Simulation summary

In experiments on O3SrV (Pm-3m), the Sommerfeld coefficient is 8.2 mJ/(mol K²) (from about 0.5 to 20 K, by heat-pulse calorimetry, on a polycrystal). PBEsol+DMFT on the frontier bands at 600 K, paramagnetic predicts that cubic O3SrV (space group Pm-3m) (u: 3.3, j: 0.41, kelvin: 600) has a paramagnet's gap by DMFT on the frontier bands of 0.0 eV, a mass enhancement by DMFT on the frontier bands of 1.57, an electronic heat capacity coefficient γ by DMFT on the frontier bands, per formula unit of 6.0 mJ/(mol K²), a paramagnet's lasting local moment along one axis by DMFT on the frontier bands of 0.3 μB and an instantaneous local moment along one axis by DMFT on the frontier bands of 1.01 μB.